## NiAlCrO4 in P4122
r2SCAN+U results
mean atomic volume: 10 Å^3/atom

## AmP in R-3m
PBEsol results
remark: not the ground state
mean atomic volume: 22 Å^3/atom
experiment: AmP (Fm-3m): volume = 23.29 Å³/atom (diffraction)

## C1 F6 Ga4 O1 in R3m, at 1 GPa
r2SCAN+D4 results
mean atomic volume: 17 Å^3/atom

## Ni2 Tc1 U1 in P4/mmm
r²SCAN results
mean atomic volume: 14 Å^3/atom

## Ta3NbS8 in R3m
r2SCAN+D3(BJ) results
mean atomic volume: 19 Å^3/atom

## NiAs-type MgSe, +1% biaxial strain in the (0001) plane
LAK results
mean atomic volume: 21 Å^3/atom

## Ba2UPuS6 in P21/c
r2SCAN+rVV10 results
mean atomic volume: 28 Å^3/atom

## Ni2SnSe3 in P-3m1
LDA results
mean atomic volume: 18 Å^3/atom

## Ir1 Ni1 O6 Zn2 in P2<sub>1</sub>/c
r2SCAN+U results
mean atomic volume: 10 Å^3/atom

## Mn3RuGaSb5 in P3m1
r2SCAN+rVV10 results
mean atomic volume: 22 Å^3/atom

## La1 O1 Y3 in P4/mmm
BEEF-vdW results
mean atomic volume: 26 Å^3/atom

## gamma-CuTi-type ZrAg
PBE+D3 results
mean atomic volume: 19 Å^3/atom
experiment: volume = 19.85 Å³/atom (diffraction)

## BaSrMgB2O6 in Cm
r2SCAN+D3(BJ) results
mean atomic volume: 12 Å^3/atom

## Ga1 In1 S1 Se2 Te1 Zn1 in P1
HSE06 results
mean atomic volume: 27 Å^3/atom

## As4 Ca3 Ga3 in C2/m
r²SCAN results
mean atomic volume: 26 Å^3/atom

## K1 Na1 O3 Se1 in P-3m1
r²SCAN results
mean atomic volume: 16 Å^3/atom

## Ca2 Mn1 O6 Ru1 in P2<sub>1</sub>/c
r²SCAN results
mean atomic volume: 11 Å^3/atom

## InGaSSe in Pmn21, +2% biaxial strain in the (001) plane
PBEsol results
remark: doubtful: it relaxed to a cell whose proportions differ from the given one's by over 8%
mean atomic volume: 23 Å^3/atom

## Pt2Ag5Au5 in C2/m
r²SCAN results
mean atomic volume: 17 Å^3/atom

## InAlS2 in C2/c
PBEsol results
mean atomic volume: 23 Å^3/atom

## Sn2 Te6 Ti1 in C2/m
r2SCAN+rVV10 results
mean atomic volume: 31 Å^3/atom

## Bi1 In3 S4 in Cc
r2SCAN+rVV10 results
mean atomic volume: 25 Å^3/atom

## Bi3 Pb1 Te6 in R-3m
r2SCAN+rVV10 results
mean atomic volume: 34 Å^3/atom

## C1 Fe1 La1 in Fmmm
r2SCAN+rVV10 results
mean atomic volume: 17 Å^3/atom

## wurtzite MgTe, -3% uniaxial strain along [11-20]
BLYP results
mean atomic volume: 36 Å^3/atom
experiment: unstrained MgTe (P63mc): volume = 32.42 Å³/atom (diffraction)

## Cr1 Rh2 Sc1 in P4/mmm
r²SCAN results
mean atomic volume: 15 Å^3/atom

## Co3 Fe3 Ni2 in P2/c, 2 + 2 superlattice
EAM (force field) results
mean atomic volume: 11 Å^3/atom

## (V<sub>0.875</sub>Fe<sub>0.125</sub>)<sub>2</sub>O<sub>3</sub> in C2/c, chemically disordered alloy
r2SCAN+U results
mean atomic volume: 10 Å^3/atom

## Cs3 Ge1 Te3 in C2/c
r²SCAN results
mean atomic volume: 46 Å^3/atom
experiment: volume = 43.44 Å³/atom (diffraction)

## B2 Ni7 Tb3 in P6<sub>3</sub>/mmc
r²SCAN results
mean atomic volume: 13 Å^3/atom

## Ag3 Cr7 O12 in P6<sub>3</sub>/mcm
r2SCAN+U results
mean atomic volume: 11 Å^3/atom

## At2 Mg1 in P4<sub>2</sub>/nmc
LDA results
mean atomic volume: 41 Å^3/atom